| compound | space group | system | functional | result | experimental value |
|---|---|---|---|---|---|
| K3Y2V3O12 | Ia-3d | - | r2SCAN | electronic permittivity 3.43; lowest optical vibration 66 cm⁻¹; highest vibration at Γ, with the longitudinal shift 924 cm⁻¹; width of negative permittivity between 770 and 1250 cm⁻¹ 132 cm⁻¹ | - |
| Sb2O3 | C2/m | - | r2SCAN+rVV10 | density 5.31 g/cm³; cohesive energy 4.23 eV/atom | Sb2O3 (phase not stated): cohesive energy 4.0547 eV per atom (0 K); Sb2O3 (valentinite, Pccn): density 5.76 g/cm³ |
| Co2Pd2Be | I4/mmm | double counting: fixed, kelvin: 600 | PBEsol+DMFT at 600 K with a fixed double counting | magnetic ions' share of the states at the poorer edge of the gap by DMFT, taken as 0 if there is no gap or a wide band sets it 0.0 % | - |
| Mg3Zr4In13 | P4/m | - | r2SCAN | bulk modulus 72 GPa | - |
| LiMgBr3 | R-3 | - | r2SCAN+rVV10 | volume 24.0 Å³/atom | - |
| Mo4S3Te5 | - | As_Te (site 2 of 5) in a sheet, dopant: As, 20% | PBEsol | density of states within about 0.4 eV of the Fermi level 0.441 states/eV per atom | - |
| TlSe-type TlInSe2(101) slab | - | 7.8 Å thick | HSE06@PBE | computed band gap 1.92 eV | bulk TlInSe2 (I4/mcm): band gap 1.2 eV (indirect) |
| NaYSe2 | R-3m | - | PBEsol on HSE06 bands with spin–orbit coupling | hole mobility at 300 K (in the basal plane) 43.66 cm²/(V s); hole mobility at 300 K (along c) 10.36 cm²/(V s); hole mobility at 300 K (in the strained plane, on average) 43.66 cm²/(V s); hole mobility at 300 K (normal to the strained plane) 10.36 cm²/(V s) | - |
| TaRuNiAl | P4mm | - | PBEsol | elastic constant C13 196.7 GPa; elastic constant C33 252.8 GPa; elastic constant C44 92.51 GPa; Drude plasma energy (mean over directions) 4.742 eV; Drude plasma energy (in the basal plane) 4.784 eV; Drude plasma energy (along c) 4.657 eV | - |
| LiMgIn | Pmma | - | PBEsol | volume 20.5 Å³/atom | - |
| B11 ZrAg | P4/nmm | under uniaxial strain of +1.2% in the [110] direction | LDA | density of states within about 0.2 eV of the Fermi level 0.553 states/eV per atom; mean Fermi velocity 4.861 10⁵ m/s; energy relative to the unstrained cell 1.339 meV/atom; uniaxial stress, positive in tension 1.864 GPa | - |
| 10-nm-thick Hg-doped Ga18In18N36 | - | - | VASP (PBE+U) | level above the valence edge 0.7218 eV; barrier to electron capture 0.284 eV; log10 of the SRH lifetime -6.50 s | - |
| Ca2HfZrN4 | R-3m | - | HSE06, on the structure from r2SCAN | electronic permittivity in HSE06 7.30 | - |
| w-BN | P63mc | - | r2SCAN+rVV10 | hole mass (harmonic mean over directions) 0.665 m_e | - |
| ScN | Fm-3m | on the lattice of NbN | PBEsol | Poisson's ratio (Hill average) 0.215; longitudinal speed of sound in a polycrystal 10.70 km/s; transverse speed of sound in a polycrystal 6.443 km/s; elastic Debye temperature 969.1 K | unstrained ScN (Fm-3m): Debye temperature 721 K |
| ThSiO4 | I41/amd | (110) surface, 12.6 Å film | PBEsol | surface ionization energy 7.08 eV | - |
| macedonite (PbTiO3) | - | biaxially strained by -3% in the (001) plane | PBEsol | volume 13.1 Å³/atom | unstrained PbTiO3 (P4mm): volume 12.62 Å³/atom (298 K, diffraction) |
| TiAgGa2 | I-4m2 | - | PBEsol | density 7.707 g/cm³; mean distance to the nearest neighbour 2.720 Å; lattice constant a 3.846 Å; lattice constant c 8.599 Å; mean distance from the Ga site to its 12 nearest neighbours 2.829 Å | - |
| MnI2Cl4 | I-4 | - | r2SCAN+U | largest atomic moment 4.36 μB; magnetisation 0.00 T; lead of parallel spins over the best other order -1 meV per magnetic atom | - |
| half-Heusler LiCdAs | F-43m | - | r2SCANh | computed band gap 0.88 eV | - |
| SrPd2Cd | Pnma | - | r2SCAN | density 7.55 g/cm³; cohesive energy 3.29 eV/atom; states at Fermi level 0.21 per eV per atom | - |
| PtCuBi | F-43m | - | r2SCAN+rVV10 | width of the hyperbolic range of photon energy 0.00 eV; chroma C* 5; lightness L* 75; redness a* 3; yellowness b* 4; least plasma energy over polarisations 6.38 eV | - |
| LaAl2 | Fd-3m | same cell size and shape as CaAl2 | LAK | density of states within about 0.2 eV of the Fermi level 0.531 states/eV per atom | - |
| LaZn5 | P6/mmm | - | r2SCAN | resistivity from phonons at 300 K (in the basal plane) 37.48 μΩ cm; resistivity from phonons at 300 K (along c) 22.27 μΩ cm; electron-phonon coupling constant λ 0.543; electrons' mean free path at 300 K 6.374 nm | - |